Computed values

compound & space group & functional & formation energy [eV atom⁻¹] & experiment \\
\hline
B$_{4}$NP$_{2}$As & Cm & MACE-MPA-0 (machine-learned potential) & -0.20 & - \\
PdNiCuIn & I$\bar{4}$m2 & DFT-r2SCAN & -0.23 & - \\
C$_{24}$H$_{26}$N$_{4}$ & P$\bar{1}$ & r2SCAN+rVV10 & 0.04 & - \\
cubic potassium zinc trifluoride & - & DFT-r2SCAN & -2.84 & - \\
NiFe$_{2}$Br$_{6}$Cl$_{2}$ & P$\bar{3}$ & r2SCAN+U+rVV10 & -0.66 & - \\
MnFeO$_{2}$(OH) & P2$_{1}$/m & r2SCAN+U+rVV10 & -1.62 & - \\
GeSe2 & P-3m1 & HSE06+D3 & -0.19 & GeSe2 (P21/c): formation enthalpy -102 kJ/mol (by combustion calorimetry in fluorine) \\
Ti$_{3}$CNS & P$\bar{3}$m1 & DFT-r2SCAN & -1.52 & - \\
Ti4GaB2S & P-6m2 & DFT-r2SCAN & -0.86 & - \\
TaMn & I4$_{1}$/amd & DFT-r2SCAN & -0.01 & - \\
AgCuHfSe$_{3}$ & Cmcm & DFT-r2SCAN & -0.79 & - \\
CsSeS & P$\bar{1}$ & DFT (LDA) & -0.71 & - \\
CaLaSn2SiP3S12 & P1 & SCAN & -0.94 & - \\
KBa$_{2}$NpO$_{5}$ & Immm & DFT-r2SCAN & -2.93 & - \\
RbSb & P2$_{1}$2$_{1}$2$_{1}$ & optB88-vdW & -0.51 & formation enthalpy -100 kJ/mol (298.15 K, National Bureau of Standards selected value) \\
Zr$_{2}$MoC & P$\bar{6}$m2 & SevenNet-0 (machine-learned potential) & -0.31 & - \\
MgH$_{2}$P$_{2}$O$_{7}$ & C2/c & DFT-r2SCAN & -2.23 & - \\
RbNaPbO$_{3}$ & C2/c & r2SCAN+rVV10 & -1.44 & - \\
L10 FeNi & P4/mmm & DFT-r2SCAN & -0.10 & - \\
MgHfN2 & I41/amd & DFT-r2SCAN & -1.68 & - \\
In4CN2O & I-42m & SCAN & -0.19 & - \\
TiTcIrSn & F$\bar{4}$3m & DFT-r2SCAN & -0.59 & - \\
CaLaAlTiO$_{6}$ & Pc & DFT-r2SCAN & -3.52 & - \\
K$_{2}$Ca$_{2}$AsP & P4mm & r2SCAN+rVV10 & -1.00 & - \\